Simulation summary

LDA gives Ga2S3 (R-3c, No. 167) an average volume per atom of 17.7 Å³ per atom. In the lab, Ga2S3 (Cc) shows a volume of 21.34 Å³/atom (294 K, diffraction).

r²SCAN gives ThGeS (I4/mmm, No. 139) an average volume per atom of 22.5 Å³ per atom. Experiment gives ThGeS (I4/mmm) a volume of 22.18 Å³/atom (diffraction).

r²SCAN+rVV10 gives HgBr2 (Cmc21) an average volume per atom of 31.5 Å³ per atom. When it is measured, the volume is 32.73 Å³/atom (diffraction).

r²SCAN+rVV10 predicts that PbBe2(PO4)2 (P21/c, No. 14) has an average volume per atom of 11.6 Å³ per atom.

PBEsol+D3(BJ) predicts that NaAlSi (F-43m, No. 216) has an average volume per atom of 19.5 Å³ per atom. Measurements on NaAlSi (P4/nmm) find a volume of 21.03 Å³/atom (diffraction).

PBEsol gives Zn2SeS (P-4m2) an average volume per atom of 20.8 Å³ per atom.

r²SCAN predicts that KCu4AsS4 (P21) has an average volume per atom of 19.4 Å³ per atom. As measured, it has a volume of 19.65 Å³/atom (293 K, diffraction).

PBE predicts that beta-Sn (I41/amd) (+3% biaxial strain in the (001) plane) has an average volume per atom of 29.6 Å³ per atom. As measured, unstrained Sn (I41/amd) has a volume of 27.06 Å³/atom (298 K, diffraction).